Calculated properties

Task: estimate the HSE06 with spin–orbit coupling result for positive charge carriers (holes) in Ta2Bi2SrO9 [#36].
Answer: highest power factor over relaxation time (300 K) 17 ×10¹⁰ W/(m K² s), highest power factor over relaxation time (600 K) 29 ×10¹⁰ W/(m K² s) and highest power factor over relaxation time (900 K) 36 ×10¹⁰ W/(m K² s)

Task: estimate the r2SCAN result for ZnIrRhNb [#216].
Answer: colour CIELAB (L*) 76, colour CIELAB (a*) 6, colour CIELAB (b*) -4 and colour CIELAB (C*) 7

Task: estimate the DD-RSH-CAM result for orthorhombic tridymite (SiO2) [#20] (+0.5% biaxial strain in the (001) plane).
Answer: calculated smallest direct gap 11.00 eV
Experiment gives unstrained SiO2 (P42/mnm) an optical gap of 8.75 eV (single crystal, 290 K, optical absorption threshold).

Q: What does r2SCAN give for BaMgZn2F8 [P-1]?
A: The volume is 14 Å³ per atom.

Q: What does r2SCAN give for ZnCu4Mg5 [#123]?
A: The width of hyperbolic range is 0.00 eV and the mean interband ε2 from 800 to 2500 nm is 30.

Q: What does PBEsol give for Ba4SbCl5 [#71] (on the lattice of Ba4AsCl5)?
A: The lowest optical phonon at the zone centre (negative if imaginary) is 17.86 cm⁻¹.

Task: estimate the r2SCAN result for Sn2PtMg2 [#12].
Answer: states at Fermi level with spin-orbit coupling 0.34 per eV per atom

Task: estimate the TM result for LaFe4Al8 [I4/mmm] (-2.25% biaxial strain in the (001) plane, other dimensions held).
Answer: density of states within about 0.4 eV of the Fermi level 0.566 states/eV per atom, spin polarisation near the Fermi level -32.67 % and largest spin moment on one atom 1.498 μB

Q: What does r2SCAN give for AlLi5S4 [#11]?
A: The electron Frohlich coupling is 2.18, the electron polaron binding is 102 meV, the electron polaron mass is 0.80 m_e, the hole Frohlich coupling is 3.62, the hole polaron binding is 171 meV and the mean longitudinal polar phonon is 45 meV.

Q: What does r²SCAN+rVV10 give for a-Si-Ca-O-N (cation ratio Si:Ca = 75:25, N/(N+O) = 0.32) (remark: a learned potential made the glass)?
A: The density is 2.752 g/cm³, the Young's modulus is 99.376 GPa, the mean coordination of the cations is 4.492, the mean bond length is 1.933 Å and the formation energy is -2.428 eV/atom.

Q: What does r2SCAN give for TiCo4Ga3 [I4/mmm]?
A: The mean Bader charge (Ti) is 1.37 e, the mean Bader charge (Co) is -0.48 e and the mean Bader charge (Ga) is 0.19 e.

Task: estimate the r²SCAN with the coupling to phonons result for Nb2InN [P63/mmc] (spin-orbit: if heavy).
Answer: Sommerfeld coefficient γ in r2SCAN, with any correction for spin-orbit coupling 8.27 mJ/(mol K²)

Task: estimate the r²SCAN+rVV10 result for CuTa2 [#140].
Answer: magnetic moment 0.0 μB per atom

Q: What does r2SCAN give for Ni6Ca2As5 [#139]?
A: The resistivity times mean free path along worst axis is 22.9 ×10⁻¹⁶ Ω m².

Q: What does r²SCAN+rVV10 give for IrBr3 [#12]?
A: The mean Bader basin volume (Ir) is 16.3 Å³ and the mean Bader basin volume (Br) is 29.5 Å³.

Q: What does HSE06 give for the (11-20) surface of YTaN2 [P63/mmc] (4.7 Å film)?
A: The density of states within about 0.2 eV of the Fermi level is 0.259 states/eV per atom.

Task: estimate the r²SCAN+U result for TiRbCs2F6 [#2].
Answer: field gradient Vzz (Cs) 1.22 ×10²¹ V/m², field gradient's asymmetry (Cs) 0.23, quadrupole coupling size (Cs) 0.101 MHz, highest NQR line (Cs) 0.022 MHz, field gradient Vzz (Rb) 0.81 ×10²¹ V/m² and field gradient's asymmetry (Rb) 0.73

Task: estimate the HSE06 result for Nb on the Si site in Cd2Si2AsP3 [#5].
Answer: transition level above valence band (+1/0) 0.66 eV, transition level below conduction band (+1/0) 1.25 eV, transition level above valence band (0/-1) 1.53 eV and transition level below conduction band (0/-1) 0.38 eV

Q: What does r2SCAN give for NiRu2Mo [#187] (at 6 GPa)?
A: The resistivity from phonons at 300 K (in the basal plane) is 23.61 μΩ cm, the resistivity from phonons at 300 K (along c) is 32.27 μΩ cm, the electron-phonon coupling constant λ is 0.821 and the electrons' mean free path at 300 K is 2.550 nm.

Task: estimate the r2SCAN result for PdHg2F6 [#136].
Answer: Curie Weiss temperature -27 K

Q: What does r2SCAN give for TaNbN [P4/nmm]?
A: The magnetic moment is 0.0 μB per atom.

Q: What does r²SCAN with HSE06 band edges give for a vanadium monovacancy in α-V2Mg2O7 [#14] (site 4e at 0.36 0.74 0.03) (remark: further charges may be stable)?
A: The zero phonon line (hole capture at charge -1) is 3.14 eV, the relaxation energy (hole capture at charge -1) is 1.32 eV, the mean phonon energy (hole capture at charge -1) is 66 meV, the lower bound on the Huang Rhys factor (hole capture at charge -1) is 19.9, the classical barrier to nonradiative capture (hole capture at charge -1) is 0.63 eV and the emission peak if radiative (hole capture at charge -1) is 1.82 eV.

Q: What does r2SCAN give for GaMgCa [#62]?
A: The interband ε2 (0.5 eV) is 55, the interband ε2 (0.75 eV) is 34, the interband ε2 (1 eV) is 25, the interband ε2 (1.25 eV) is 23, the interband ε2 (1.5 eV) is 23 and the interband ε2 (2 eV) is 22.

Task: estimate the HSE06 result for Cs2Gd6N2Te7 [C2/m].
Answer: electronic permittivity 6.21, refractive index 2.49, birefringence 0.247, reflectance below the gap 0.183 and electronic polarisability 85.6 Å³ per formula unit

Task: estimate the r²SCAN+rVV10 result for TiRhYO5 [#14].
Answer: formation energy -2.8 eV per atom

Q: What does r2SCAN give for AgInO5Se [#15]?
A: The field gradient Vzz (Ag) is -10.6 ×10²¹ V/m², the field gradient's asymmetry (Ag) is 0.49, the field gradient Vzz (In) is -30.9 ×10²¹ V/m², the field gradient's asymmetry (In) is 0.07, the quadrupole coupling size (In) is 576 MHz and the highest NQR line (In) is 96.0 MHz.

Task: estimate the r²SCAN+rVV10 result for a-Nb0.47Bi0.24La0.15Zn0.14Ox (remark: a learned potential made the glass).
Answer: mean Born charge (Bi) 4.41 e, mean Born charge (La) 4.49 e, mean Born charge (Nb) 5.73 e, mean Born charge (O) -2.51 e and mean Born charge (Zn) 2.33 e

Task: estimate the r2SCAN result for GaIn3P3Sb [#160] (+1.5% uniaxial strain along [1-100]).
Answer: calculated smallest direct gap 0.332 eV

Task: estimate the r2SCAN result for TaNbW4Mo2 [P-4m2].
Answer: permittivity at 633 nm (ε1) -3.8 and permittivity at 633 nm (ε2) 21

Q: What does HSE06 give for B substituting for C (site 2 of 2) in RbKPdC2 [P3m1] (1 in 12)?
A: The calculated gap between filled and empty levels is 0.000 eV.

Q: What does r²SCAN shifted to the HSE06 gap give for NaPuO5C [#194]?
A: The refractive index at long wavelengths is 1.73, the electronic permittivity is 2.99, the refractive index at 589 nm is 1.75, the birefringence at long wavelengths is 0.198, the birefringence at 589 nm is 0.206 and the Abbe number is 63.

Q: What does HSE06 give for Be3ZnSe4 [#160]?
A: The calculated band gap is 3.1 eV.